First-principles data

As measured, Cd (P63/mmc) has a resistivity of 6.8 μΩ cm (hexagonal, single crystal, in the basal plane, 293 K), a resistivity of 7.65 μΩ cm (hexagonal, single crystal, along c, 273 K) and an electron–phonon coupling constant of 0.38 (by McMillan's formula, inverted McMillan formula from Tc and the Debye temperature).
Task: estimate the DFT (r2SCAN) result for hcp Cd (P63/mmc, #194).
Answer: lowest zone-center optical phonon frequency (negative if imaginary) 34.97 cm^-1, 300 K lattice-scattering resistivity in the basal plane 12.21 micro-ohm cm, c-axis ρe-ph at 300 K 20.38 micro-ohm cm, e-ph coupling constant 0.852 and 300 K electron mean free path 9.338 nm